CdMgSSe (R3m) by DD-RSH-CAM -> calculated band gap 2.82 eV
Ba2CaWO6 (I4/m), Ca on W's site by r2SCAN with HSE06 band edges (remark: further charges may be stable) -> unpaired electrons (charge -1) 1, unpaired electrons (charge -2) 0.00, unpaired electrons (charge -4) 0.00
Fe3TiV2(PO4)6 (P1) by r2SCAN+U -> elastic constant (C11) 200 GPa, elastic constant (C12) 120 GPa, elastic constant (C13) 113 GPa, elastic constant (C22) 220 GPa, elastic constant (C23) 117 GPa, elastic constant (C33) 232 GPa
Ni$_3$Pt$_4$Pd (I4/mmm), ε$_{biax}$ = +1.5% in the (110) plane by PBEsol+DMFT -> largest lasting moment of a d shell in the paramagnet 0.435 μB, largest instantaneous moment of a d shell 1.075 μB, mass enhancement of the quasiparticles 1.603
FeHf$_2$ (I4/mcm) by r²SCAN -> states at Fermi level with spin-orbit coupling 0.86 per eV per atom, cohesive energy with spin-orbit coupling 5.56 eV/atom
NiCr$_2$B$_2$ (P4/mbm) by r²SCAN -> resistivity times mean free path along worst axis 18.0 ×10⁻¹⁶ Ω m²
La$_4$Sr$_3$Te$_8$ (C2/m) by r2SCAN+rVV10 -> states at the Fermi level 0.34 per eV per atom
P2$_1$/m Bi$_2$In$_4$S$_9$ (001) deposited on P$\bar{4}$3m Cu$_3$VSe$_4$ (110) by r2SCAN+rVV10 -> work of separation 0.665 J/m², shortest distance across 2.16 Å, interface dipole 0.204 eV
ordered Sn$_{0.5}$Ge$_{0.125}$Si$_{0.375}$ (Cm) by LDA -> density of states within about 0.2 eV of the Fermi level 0.064 states/eV per atom
Sn$_3$ZnSr$_2$ (P6$_3$/mmc) by r²SCAN -> sunlight absorbed by an opaque piece 50 %, daylight through a 10 nm film 17 %, width of hyperbolic range 0.00 eV, mean interband ε2 from 800 to 2500 nm 8.0
AlZn$_8$Ag$_4$ (Pmm2) by r²SCAN -> energy of formation 0.01 eV/atom
SrTiO3/SrSn0.75Ti0.25O3 on KNbO3(001) by a dielectric-dependent hybrid + spin-orbit coupling -> hole barrier from the first layer into the second 0.799 eV, calculated first layer's gap 3.355 eV, calculated second layer's gap 5.218 eV
InSb2S4Cl (C2/m) by BEEF-vdW -> volume 26.5 Å³/atom; vs experiment: volume = 24.32 Å³/atom (293 K, diffraction)
Lu2Cu2SrPbS6 (Amm2) by HISS -> calculated band gap 2.94 eV
half-Heusler RhTiSb, n-type conduction by r2SCAN + spin-orbit coupling (remark: The undoped crystal's own electrons and holes change the coefficient by 10 μV/K or more up to 10¹⁹ per cm³ at 900 K, and the second set's often at heavier doping and lower temperature too. Those values hang on the gap, and on giving electrons and holes the same relaxation time) -> Seebeck coefficient at 600 K (doping 1e+18 per cm³) -661 μV/K, Seebeck coefficient at 600 K (doping 1e+19 per cm³) -466 μV/K, Seebeck coefficient at 600 K (doping 1e+20 per cm³) -275 μV/K, Seebeck coefficient at 600 K (doping 1e+21 per cm³) -138 μV/K
beta-Ga$_2$O$_3$, Ca–Ge complex (Ca$_{\mathrm{Ga}}$–Ge$_{\mathrm{Ga}}$) by HSE -> net spin moment (charge +1) 1 μB, net spin moment (charge 0) 0 μB